MgZnSi2P4 (I-4, #82) was studied in HSE06, where its calculated band gap equals 2.01 eV.
Na2CuAs (Cmcm) was studied in HSE06, where its calculated band gap equals 1.29 eV.
Within vdW-DF-C09, GeSi4C5 (Imm2, #44) is found to have a calculated band gap of 1.30 eV.
Within HSE06, Cd3TeS2 (Fdd2, #43) is found to have a calculated band gap of 1.67 eV.
FeIrN4 (P21212) was studied in OFR2, where its calculated band gap equals 0.00 eV.
Experiment gives unstrained YSi2 (phase not stated) a band gap of 0 eV (metallic, no gap). Within HSE06, YSi2 (P6/mmm) (+1.6% uniaxial strain along [0001], other dimensions held) is found to have a calculated band gap of 0.00 eV.
Within HSE06+D3, SiIBr2 (C2/m, #12) is found to have a calculated band gap of 4.46 eV.
Cs2Rb2BeAs2 (R-3m, #166) was studied in r2SCAN+rVV10, where its calculated band gap equals 1.06 eV.
As measured, InP (P63mc) has a band gap of 1.42 eV (nanostructure, 300 K, photoluminescence). Within HSE06, wurtzite InP (P63mc) is found to have a calculated band gap of 1.48 eV.
MgLu2SnO6 (R-3, #148) was studied in DD-RSH-CAM, where its calculated band gap equals 6.97 eV.
Within r2SCAN, CoCuInSb (P2/m, #10) (uniaxial strain ε = +1.6% along [010]) is found to have a calculated band gap of 0.00 eV.
Within HSE12s, the (001) surface of HfPtPd2 (Cmcm) (9.2 Å film) is found to have a calculated band gap of 0.00 eV.
AgCuZnSnTe4 (I-4) was studied in r2SCANh, where its calculated band gap equals 0.48 eV.
Within HSE06, C12H15ClO3 (P-1) is found to have a calculated band gap of 4.01 eV.
Sr2TaNO3 (Immm, #71) (under 6 GPa pressure) was studied in M11, where its calculated band gap equals 7.03 eV.
CaFeOTe (P21/m, #11) was studied in PBE0, where its calculated band gap equals 3.20 eV.
Within HSE06+D3, C12H24N2S2 (P-1) is found to have a calculated band gap of 3.02 eV.
AgBi2S3F (P21/m, #11) was studied in rev-vdW-DF2, where its calculated band gap equals 0.50 eV.
SrMg3Rh2 (P6/mmm, #191) was studied in r2SCAN, where its calculated band gap equals 0.00 eV.
MgMn4Rh5 (P4/mmm, #123) was studied in r2SCAN, where its calculated band gap equals 0.00 eV.
Cu2Si (P-62m, #189) was studied in r2SCAN, where its calculated band gap equals 0.00 eV.
Mg2Si5N8 (Pmn21, #31) was studied in HSE06, where its calculated band gap equals 4.97 eV.
Within HISS, LiS8 (P-1) is found to have a calculated band gap of 0.00 eV.
PdInTaO6 (P42nm, #102) was studied in HSE06, where its calculated band gap equals 2.46 eV.
Within HSE06, CsAuSnS3 (C2/m, #12) is found to have a calculated band gap of 2.52 eV.
Ca15PoS14 (P-3m1) was studied in HSE06, where its calculated band gap equals 0.94 eV.
PbCd6S3Se4 (R3m, #160) was studied in SOGGA, where its calculated band gap equals 0.00 eV.
KCo(CO3)(PO4) (P-1, #2) was studied in HSE06, where its calculated band gap equals 2.46 eV.
Bi3SbS3 (P21/m) (+1% biaxial strain in the (100) plane) was studied in r2SCAN, where its calculated band gap equals 0.80 eV.
Within HSE06, a random alloy of Al0.25Pd0.75F3 (R-3c) is found to have a calculated band gap of 1.21 eV.
Within HSEsol+SOC, RuNiCu4 (P4/mmm, #123) is found to have a calculated band gap of 0.00 eV.
Within HSE06, Li4Cu3 (I4/mmm, #139) is found to have a calculated band gap of 0.00 eV.